Calculated properties

Formula & Space group & System & Theory & Volume [A^3/atom] & expt. \\
\hline
Cs2HgMnCl6 & Fm-3m & - & r2SCAN+rVV10 & 27.6 & - \\
ordered ZnS0.5Se0.5 & P3m1 & -1.5% biaxial strain parallel to (0001) & PBEsol & 20.3 & - \\
Re3S2I2Br3 & C2/m & - & PBE & 45.5 & - \\
TiCd & P4/nmm & - & rev-vdW-DF2 & 18.6 & volume = 18.88 Å³/atom (diffraction) \\
Ca3Au2Zn2P4 & P-3m1 & - & r2SCAN+rVV10 & 19.9 & - \\
Y3LuNi4Sb4 & P-43m & - & PET-OMAD-S (machine-learned potential) & 20.4 & - \\
Fe10B3 & C2/c & - & r2SCAN & 10.2 & - \\
AgZnPS4 & I-4 & - & PBEsol & 21.4 & AgZnPS4 (Pna21): volume = 20.59 Å³/atom (diffraction) \\
TaMo & P4/nmm & - & PET-OMat-S (machine-learned potential) & 16.9 & - \\
ordered Sn0.5Ge0.5I2 & Pmm2 & - & rev-vdW-DF2 & 38.9 & - \\
LuTeCl & Pmmn & - & vdW-DF3-opt2 & 30.9 & - \\
Li3MgMn2N3 & Imm2 & - & r2SCAN+rVV10 & 10.2 & - \\
Zr2CCl2 & P-3m1 & - & r2SCAN+rVV10 & 18.3 & - \\
KAlSi & P4/nmm & - & PBE & 25.4 & - \\
MgZnTiO4 & Imma & - & HSE06 & 10.7 & - \\
TaCoGe & F-43m & - & r2SCAN & 15.1 & - \\
LuAs2P3 & P21/m & - & r2SCAN & 20.9 & - \\
alpha-LiMgN & F-43m & - & PET-OMat-S (machine-learned potential) & 10.5 & - \\
AlWCO & P3m1 & - & r2SCAN & 11.6 & - \\
Cs2Po & Fm-3m & - & r2SCAN+rVV10 & 61.5 & - \\
2H-SiC & P63mc & started as wurtzite & PBEsol & 10.4 & volume = 10.34 Å³/atom (diffraction) \\
LiLuO2 & I41/amd & - & r2SCAN+D3 & 11.6 & - \\
HfNi4As2 & P42/mnm & - & r2SCAN+rVV10 & 12.9 & - \\
Co6Fe3Ge3O16 & P1 & - & r2SCAN & 10.3 & - \\